DFT results

compound  symmetry  case  theory  remark  result  lab value
gamma-magnesium silver antimonide  -  -  HSE06  -  computed E_gap 0.9 eV  MgAgSb (I-4c2): band gap 0.16 eV (estimate from experiment)
CdInSbTe  R3m  -  r2SCAN+rVV10  -  E(VB) − E(VB−1) 0.00 eV  -
PdNa2O2  Immm, #71  Pd_Na  r2SCAN with HSE06 band edges  -  spectral width of the emission at T = 300 K (h⁺ capture, initial q = -1) 0.35 eV  -
ZnAuAgPd2  Cmcm, #63  -  PET-OMat-S (machine-learned potential)  -  ΔE_f -0.3 eV per atom  -
Ti4AlSiN2  P-6m2  (11-20) surface, 4.4 Å film  HSE06  doubtful: it includes the strain energy of another functional's geometry  surface energy σ 2.3 J/m^2  -
CuCo3Y4  Pmm2, #25  -  r2SCAN  -  total magnetic moment per atom 0.0 μB/atom  -
RbAuH3  I4/mmm  -  r2SCAN  -  rubidium 4p occupation number per atom 6.0; DOS-weighted average of E − E_VBM over occupied Rb 4p states -10.47 eV; gold 5d occupation number per atom 9.6; DOS-weighted average of E − E_VBM over occupied Au 5d states -3.30 eV; hydrogen 1s occupation number per atom 1.3; DOS-weighted average of E − E_VBM over occupied H 1s states -3.17 eV  -
PtZnCl6  C2, #5  -  r2SCAN+rVV10  -  average QTAIM atomic volume of Zn 10.2 Å³; average QTAIM atomic volume of Pt 14.1 Å³; average QTAIM atomic volume of Cl 26.5 Å³  -
LaPN2  C2/c, #15  -  r2SCAN + spin-orbit coupling  -  E_g (r2SCAN+SOC) 1.08 eV  -
B2 IrLu  -  -  optB88-vdW  -  total magnetic moment per atom 0.0 μB/atom  -
Pd3NiTi2HfAs4  Pm, #6  -  r2SCAN  -  N(E_F) including spin-orbit coupling 0.16 per eV per atom  -
Rh5NbSc2  Pbam, #55  -  r2SCAN  -  NN Nb–Rh separation 2.57 angstrom; NN Sc–Rh separation 2.66 angstrom  -
Ga2Si2O7  C2/m, #12  (110) surface  r2SCAN  -  surface ionization energy 8.2 eV  -
Ga2CuRhLa  P4/nmm, #129  -  r2SCAN  -  computed E_gap 0.0 eV  -
Sn2Fe5Si  Cmmm, #65  -  PBEsol+DMFT  not the ground state  maximum long-time d-shell magnetic moment in the paramagnetic phase 2.275 μB; instantaneous d-shell moment (maximum over sites) 2.553 μB; mass enhancement m*/m 2.055  -
Sn2CuNiCo  P3m1, #156  -  HSE06  -  elastic stiffness c33 242.5 GPa; elastic stiffness c44 53.33 GPa; Hill-averaged Poisson ratio 0.306; longitudinal wave speed c_L in a polycrystal 4.906 km/s; polycrystalline shear wave velocity 2.595 km/s; Debye temperature Θ_D from the average sound velocity 346.4 K  -
Ca3MnN3  Cmcm  (010) surface, ending in Ca over 2 Ca, from the bulk band edges  r2SCAN  The ionisation energy lies outside the usual range, so it may be wrong  surface ionization energy 1.7 eV  -
Ag2SiTe2Se  Cmc21, #36  electron carriers  HSE06 + spin-orbit coupling  -  Seebeck coefficient α for a doping density of 1e+18/cm³ at 300 K -264 uV/K; Seebeck coefficient α for a doping density of 1e+19/cm³ at 300 K -101 uV/K; Seebeck coefficient α for a doping density of 1e+20/cm³ at 300 K -66 uV/K; Seebeck coefficient α for a doping density of 1e+21/cm³ at 300 K -42 uV/K  -
Nb2Au3  Immm  -  HSE06  -  lowest zone-center optical phonon frequency (negative if imaginary) 63.43 cm^-1  -
Zn5La2Si  Cmcm, #63  -  r2SCAN  -  average QTAIM atomic volume of La 22.6 Å³; average QTAIM atomic volume of Zn 18.0 Å³; average QTAIM atomic volume of Si 26.4 Å³  -
dicobalt boride (Co2B)  Pnma, #62  (100) surface, Co termination above 2 B  r2SCAN  -  electron work function 4.1 eV  -
NaOH·H2O  Pbca, #61  electron carriers  r2SCAN + spin-orbit coupling  -  Seebeck coefficient α for a doping density of 1e+18/cm³ at 600 K -495 uV/K; Seebeck coefficient α for a doping density of 1e+19/cm³ at 600 K -299 uV/K; Seebeck coefficient α for a doping density of 1e+20/cm³ at 600 K -126 uV/K  -
ScNb2Zn6  P6/mmm  -  AM05  doubtful: it includes the strain energy of another functional's geometry  ΔE_f -0.2 eV per atom  -
AuPtPd2Ba8  P2/m, #10  -  r2SCAN  -  stiffness coefficient c11 26.5 GPa; stiffness coefficient c12 13.0 GPa; stiffness coefficient c13 18.4 GPa; stiffness coefficient c22 33.1 GPa; stiffness coefficient c23 17.0 GPa; stiffness coefficient c44 10.7 GPa  -